Benchmark for rock-salt SnTe (Fm-3m)

Poisson's ratio. Calculations give 0.231 with TPSS, 0.232 with PBEsol, 0.211 with RPBE, 0.218 with r²SCANh, 0.261 with SevenNet-l3i5 (machine-learned potential), 0.227 with PW91, 0.234 with LDA, 0.219 with r²SCAN+D4, 0.219 with PBE0, 0.222 with r²SCAN+SOC, 0.213 with SCAN, 0.208 with HSE06+D3, 0.217 with r2SCAN and 0.227 with vdW-DF3-opt2. Experiment gives 0.267 (isotropic average of measured elastic constants) and 0.3 (ultrasonic pulse echo).

Young's modulus. Calculations give 81.21 GPa with LDA, 74.5 GPa with r²SCANh, 76.34 GPa with PBEsol, 67.64 GPa with PBE, 53.7 GPa with vdW-DF2, 67.87 GPa with PW91, 68.26 GPa with TPSS, 74.82 GPa with r2SCAN, 79.1 GPa with r²SCAN0, 73.4 GPa with PBE0, 63.8 GPa with B3LYP, 62.3 GPa with RPBE, 64 GPa with revPBE and 59.47 GPa with vdW-DF. Experiment gives 51.2 GPa (ultrasonic pulse echo).

Bulk modulus. Calculations give 43.6 GPa with vdW-DF3-opt2, 40.95 GPa with PBE, 46.13 GPa with SevenNet-0 (machine-learned potential), 43.18 GPa with vdW-DF-cx, 45.6 GPa with r²SCAN+D4, 43.5 GPa with PBE0, 44.1 GPa with r²SCANh, 38.59 GPa with optB88-vdW, 47.62 GPa with PBEsol, 51 GPa with LDA, 39.7 GPa with PET-OMAD, Reuss's bound at 300 K, on a structure that the potential relaxed and DFT didn't, 37.75 GPa with MACE-MPA-0 (machine-learned potential), 44.04 GPa with r2SCAN and 37.2 GPa with revPBE. Measurements give 42 GPa (NaCl type, mean cation polyhedral modulus, equals crystal's by symmetry), 43.5 GPa (cubic, 300 K) and 43.3 GPa (cubic, single crystal, 250 K, from single-crystal elastic constants).

C44. Calculations give 10.46 GPa with PET-MAD-S 1.6 (machine-learned potential), 10.83 GPa with PET-OMat-S (machine-learned potential), 18.24 GPa with LDA, 16.38 GPa with PW91, 18.1 GPa with r²SCAN+rVV10, 18.34 GPa with r2SCAN, 15.81 GPa with rev-vdW-DF2, 11.67 GPa with SevenNet-l3i5 (machine-learned potential), 18 GPa with OFR2, 17.27 GPa with PBEsol, 16.49 GPa with PBE, 17.4 GPa with LAK, 11.72 GPa with MACE-MPA-0 (machine-learned potential) and 17.7 GPa with PBE0. In the lab it is 11.72 GPa (298 K) and 9.7 GPa (single crystal).

LO phonon. Calculations give 97.7 cm⁻¹ with BLYP, 114 cm⁻¹ with HSEsol and 116 cm⁻¹ with HSE06. In the lab it is 17.2 meV, or 139 cm⁻¹ (rock salt, 4 K) and 17 meV, or 137 cm⁻¹ (rock salt, 300 K).

Melting point. Calculations give 957.4 K with r2SCAN and 959.5 K with PBEsol. In the lab it is 807 °C, or 1080 K (rock salt), 800 °C, or 1073 K (NaCl type), 1079 K (CRC Handbook value) and 804 °C, or 1077 K (rock salt).

Heat capacity at 300 K. Calculations give 52.2 J/(K mol SnTe) with r²SCAN+rVV10, 50.88 J/(K mol SnTe) with PBEsol, 50.44 J/(K mol SnTe) with PET-OMAD-S (machine-learned potential), 50.7 J/(K mol SnTe) with LDA, 51 J/(K mol SnTe) with PBEsol, quasi-harmonic to first order, at constant pressure, with the electrons' part, if any and 52.2 J/(K mol SnTe) with r²SCAN+rVV10, quasi-harmonic to first order, at constant pressure, with the electrons' part, if any. Experiment gives 51.5 J/(mol K) (heat capacity, 298.15 K), 12 cal/(mol K) (heat capacity, NaCl type, 300 K) and 12.422 cal/(mol K) (heat capacity, 298 K).

Formation energy. Calculations give -0.279 eV/atom with HSEsol, -0.274 eV/atom with HSE06, -0.275 eV/atom with LDA, -0.289 eV/atom with PBE, -0.263 eV/atom with r2SCAN, -0.263 eV/atom with RPBE, -0.205 eV/atom with SCAN, -0.261 eV/atom with PBE0, -0.301 eV/atom with vdW-DF3-opt2, -0.282 eV/atom with revPBE+D3, -0.227 eV/atom with r²SCAN0, -0.295 eV/atom with BEEF-vdW, -0.249 eV/atom with r²SCANh and -0.285 eV/atom with PBEsol. Measurements give -60.6 kJ/mol, or -0.314 eV per atom (formation enthalpy, at 298 K, by mass spectrometry of the vapour) and -61.2 kJ/mol, or -0.317 eV/atom (formation enthalpy, NaCl structure (B1), 298 K).